Calculated properties

r2SCAN gives La8CoNiPt2 (space group P2/m) a NN La–Co separation of 2.74 Å, a NN La–Ni separation of 2.85 Å and a NN La–Pt separation of 2.87 Å.
r2SCAN gives Y2Hf4Al3C3 (space group C2/c) a mean net atomic charge of Y from Bader analysis of 1.69 e, a mean net atomic charge of Hf from Bader analysis of 1.56 e, a mean net atomic charge of Al from Bader analysis of -1.02 e and a mean net atomic charge of C from Bader analysis of -2.19 e.
r2SCAN+U gives MnCr2TeO8 (space group Cmmm) a K0 of 223 GPa.
As measured, NaVO3 (Cc) has a volume of 13.74 Å³/atom (diffraction). r2SCAN gives alpha-sodium metavanadate (space group C2/c) an average volume per atom of 14 Å³/atom.
r2SCAN gives the (10-11) surface of Co2Ni7 (space group P-31m) (ending in half a plane of Ni over CoNi2) a sphere-integrated magnetisation of the outermost nickel atoms of 0.87 μ_B and a sphere-integrated magnetisation of the outermost cobalt atoms of 2.09 μ_B.
HSE06 gives TlMnZrTe3 (space group Cmcm) a calculated bandgap Eg for a single spin orientation of 1.01 eV.
r2SCAN gives Mn2CoSnC (space group C2/m) a largest local spin moment inside an integration sphere of 2.90 μ_B.
PBEsol predicts that TiFeO3 (space group Amm2) has a lowest zone-center optical phonon frequency (negative if imaginary) of 101.0 cm^-1.